In experiments on Sr2IrO4 (I41/acd), the volume is 13.89 Å³/atom (diffraction) and the bulk modulus is 162 GPa (20 K, synchrotron powder XRD in a diamond anvil cell with helium). Within r2SCAN, layered perovskite distrontium iridium tetroxide is found to have a mean atomic volume V$_{at}$ (T = 300 K) of 14.04 Å³/atom, a density at 300 K of 7.29 g/cm3, a static-lattice bulk modulus of 142 GPa and a bulk modulus at 0 K of 138 GPa.